Simulation summary

When amorphous silicon yttrium boron oxide (Y/(Si+Y+B) = 0.31, B/(Si+Y+B) = 0.13) is calculated with r2SCAN with HSE06's shift (remark: a learned potential made the glass), the theoretical Tauc gap is 6.667 eV and the refractive index at a wavelength of 633 nm is 1.664. We ran r2SCAN+D4 on monoclinic AuSe [P2_1/c] and found that its atomic volume is 22.6 Å³/atom. As measured, AuSe (C2/m) has a volume of 23.02 Å³/atom (diffraction). When rhombohedral AcAmN2 [R-3m] is calculated with r2SCAN meta-GGA, the main component Vzz of the EFG tensor at Ac is -26.5 ×10²¹ V/m², the EFG asymmetry (Ac) is 0.00, the main component Vzz of the EFG tensor at N is -0.28 ×10²¹ V/m², the EFG asymmetry (N) is 0.00, the absolute value of eQV_zz/h at the nitrogen nucleus is 0.139 MHz and the N NQR frequency ν_NQR (highest line) is 0.104 MHz. We ran r2SCAN meta-GGA on SrNi6Si4 [P-6m2] and found that its Ni 3d PDOS per atom integrated over occupied states is 8.9, its nickel 3d band centre (filled states only, Fermi level at zero) is -2.40 eV, its Si 3p PDOS per atom integrated over occupied states is 3.1 and its silicon 3p band centre (filled states only, Fermi level at zero) is -4.24 eV. When tetragonal Zn2OSe [I-42d] is calculated with r2SCAN meta-GGA (remark: signs depend on the cell's orientation), the piezoelectric constant e14 is -0.34 C/m2 and the piezoelectric constant e36 is -0.28 C/m2. When tetragonal Cu2AuAsSe4 [I-42m] is calculated with r2SCAN with spin–orbit coupling (remark: The undoped crystal's own electrons and holes change the coefficient by 10 μV/K or more up to 10²¹ per cm³ at 300 K, up to 10²¹ at 600 K and up to 10²¹ at 900 K, and the second set's often at heavier doping and lower temperature too. Those values hang on the overlap, and on giving electrons and holes the same relaxation time. r2SCAN can close a real gap), the intrinsic a-axis conductivity normalised by the relaxation time τ at 300 K is 35 ×10¹⁸ per Ω m s, the intrinsic a-axis conductivity normalised by the relaxation time τ at 600 K is 39 ×10¹⁸ per Ω m s, the intrinsic a-axis conductivity normalised by the relaxation time τ at 900 K is 46 ×10¹⁸ per Ω m s, the conductivity-to-relaxation-time ratio (undoped, c direction, 300 K) is 34 ×10¹⁸ per Ω m s, the conductivity-to-relaxation-time ratio (undoped, c direction, 600 K) is 36 ×10¹⁸ per Ω m s and the conductivity-to-relaxation-time ratio (undoped, c direction, 900 K) is 40 ×10¹⁸ per Ω m s. We ran r2SCAN meta-GGA on hexagonal La3AuIn3Ge2 [P-62m] and found that its imaginary part of the dielectric constant due to interband transitions at 3 eV is 17 and its imaginary part of the dielectric constant due to interband transitions at 5 eV is 6.3. When rhombohedral Zn3Ga4 [R-3] is calculated with r2SCAN meta-GGA, the main component Vzz of the EFG tensor at Zn is 2.65 ×10²¹ V/m², the EFG asymmetry (Zn) is 0.62, the absolute value of eQV_zz/h at the zinc nucleus is 7.82 MHz and the Zn NQR frequency ν_NQR (highest line) is 2.20 MHz.